DFT results

According to DFT-r2SCAN, face-centered cubic Rh has an atomic volume of 13.8 A^3/atom. Experimentally, it has a volume of 13.75 Å³/atom (diffraction).